tetragonal platinous sulfide (space group P42/mmc) by PET-MAD-S 1.6 (machine-learned potential) → volume 19 Å³ per atom [expt.: volume 18.36 Å³/atom (diffraction)]
TlCaI3 (space group Pm-3m) by r2SCAN+rVV10 → volume 44 Å³ per atom
triclinic Au2BaF8 (space group P-1) by r²SCAN → volume 18 Å³ per atom [expt.: Au2BaF8 (I-4): volume 16.55 Å³/atom (diffraction)]
rhombohedral ordered ZnS0.5Te0.5 (space group R3m), +2.25% (0001) biaxial strain by PBE+D3(BJ) → volume 24 Å³ per atom
monoclinic V2Cr3AgS8 (space group Cm) by r²SCAN → volume 18 Å³ per atom
hexagonal triiodoborane (space group P63/mmc) by r2SCAN+rVV10 → volume 51 Å³ per atom [expt.: BI3 (P63/m): volume 38.96 Å³/atom (diffraction)]
tetragonal Ag2TcSc2 (space group I4/mmm) by r²SCAN → volume 18 Å³ per atom
tetragonal Ag2Li7As3 (space group I-4m2) by HSE06 → volume 15 Å³ per atom
YSc3B2 (space group P6/mmm) by PBEsol → volume 18 Å³ per atom
rhombohedral octalithium plumbate (space group R-3) by LDA → volume 9 Å³ per atom [expt.: volume 9.24 Å³/atom (diffraction)]
monoclinic PdSeS (space group P21/c) by r2SCAN+rVV10 → volume 21 Å³ per atom
Gd2SbO4Br (space group P4/mmm) by r2SCAN+rVV10 → volume 18 Å³ per atom
TbH2 (space group Fm-3m) by r²SCAN → volume 12 Å³ per atom [expt.: volume 12.03 Å³/atom (diffraction)]
trigonal barium manganese niobate (space group P-3m1) by PBE+U → volume 15 Å³ per atom [expt.: volume 13.93 Å³/atom (diffraction)]
rhombohedral Cd11Pd6Ca2 (space group R-3m) by r²SCAN → volume 20 Å³ per atom
tetragonal Ni2Lu5Sb (space group I4/mcm) by r²SCAN → volume 22 Å³ per atom
hexagonal dilithium peroxide (space group P63/mmc), pressure: 3 GPa by PET-MAD-S 1.6+D3(BJ) (machine-learned potential) → volume 7 Å³ per atom [expt.: LiO (P63/mmc) at ambient pressure: volume 8.47 Å³/atom (diffraction)]
cubic cesium dichloroiodate (space group Pa-3) by r²SCAN → volume 40 Å³ per atom [expt.: CsICl2 (R-3m): volume 35.27 Å³/atom (diffraction)]
tetragonal niobium(III) nitride (space group I41md) by PBEsol → volume 11 Å³ per atom [expt.: NbN (Fm-3m): volume 10.52 Å³/atom (diffraction)]
tetragonal Rh2U4C3 (space group P4/mmm) by PBE → volume 16 Å³ per atom
tetragonal CuCaN (space group P4/nmm), spin-restricted by r2SCANh → volume 13 Å³ per atom
orthorhombic thorium(IV) selenite (space group Pnnm) by r²SCAN → volume 21 Å³ per atom
HfN (space group P63/mmc) by PBEsol → volume 11 Å³ per atom [expt.: HfN (Fm-3m): volume 11.53 Å³/atom (diffraction)]
tetragonal PdRb3H3 (space group P4/mmm) by PBE → volume 26 Å³ per atom
Ti3AlC (space group Pm-3m), -0.75% biaxial strain in the (001) plane by PBEsol → volume 14 Å³ per atom
WNb2CN2 (space group P-6m2) by PBE → volume 11 Å³ per atom
rhombohedral dibarium nitride (space group R-3m), -2.4% (0001) biaxial strain by MACE-MPA-0 (machine-learned potential) → volume 35 Å³ per atom [expt.: unstrained Ba2N (R-3m): volume 35.03 Å³/atom (293 K, diffraction)]
rhombohedral potassium azide (space group R-3m) by SevenNet-l3i5 (machine-learned potential) → volume 21 Å³ per atom [expt.: KN3 (I4/mcm): volume 16.62 Å³/atom (diffraction)]
cubic ordered CdTe0.75Se0.25 (space group P-43m) by bond-order (force field) → volume 32 Å³ per atom
rhombohedral ordered Mg0.25Cd0.75O2 (space group R-3) by r2SCANh → volume 12 Å³ per atom
LuCrB4 (space group Cmmm) by r²SCAN → volume 9 Å³ per atom
rhombohedral Sn2ZnSrO6 (space group R3) by r²SCAN → volume 13 Å³ per atom